Computed values

Bi2ZnFeO6 in R3 by r²SCAN+U → max. atomic-sphere spin moment ms 3.90 μB
K3Tl3MnO8 in R-3m by r2SCAN → max. atomic-sphere spin moment ms 2.61 μB
Ra2ScNpO6 in Fm-3m by r²SCAN+U → max. atomic-sphere spin moment ms 1.84 μB
Ba3CoSb2O9 in P-3m1 by r²SCAN+U → max. atomic-sphere spin moment ms 2.63 μB; vs expt.: Ba3CoSb2O9 (6-layer polytype, P63/mmc): ordered moment = 1.35 μB (for Co, 2.3 K, powder neutron diffraction)
SrCaMn2O6 in I-42m by r²SCAN+U → max. atomic-sphere spin moment ms 2.52 μB, average spin splitting in the highest 1 eV of occupied states 0.020 eV, average spin splitting in the lowest 1 eV of unoccupied states 0.011 eV, energy of the most stable non-altermagnetic spin configuration with respect to the most stable altermagnetic one 1.9 meV per magnetic atom
high-temperature clinopyroxene LiCrSi2O6 by r²SCAN+U → max. atomic-sphere spin moment ms 2.40 μB; vs expt.: LiCrSi2O6 (monoclinic pyroxene, low-temperature, P21/c): ordered moment = 2.06 μB (powder, for Cr, neutron diffraction)
LaFeCuC in P4/nmm by r2SCAN → max. atomic-sphere spin moment ms 1.36 μB
RbVOF3 in Pbam by r²SCAN+U → max. atomic-sphere spin moment ms 0.73 μB, energy of the most stable non-altermagnetic spin configuration with respect to the most stable altermagnetic one -7.7 meV per magnetic atom
Ti4Ni3Pt2 in C2/m by r2SCAN → max. atomic-sphere spin moment ms 0.53 μB
KNaPaF6 in P-3 by r2SCAN → max. atomic-sphere spin moment ms 0.81 μB
iron(III) hydrogen pyrophosphate in P2_1/c by r²SCAN+U → max. atomic-sphere spin moment ms 4.03 μB, energy of the most stable non-altermagnetic spin configuration with respect to the most stable altermagnetic one -4.4 meV per magnetic atom
Ti6CoSn2 in P-62m by r2SCAN → max. atomic-sphere spin moment ms 0.85 μB
Na3FeS3 in P2_1/c by r2SCAN → max. atomic-sphere spin moment ms 3.45 μB, energy of the most stable non-altermagnetic spin configuration with respect to the most stable altermagnetic one -177 meV per magnetic atom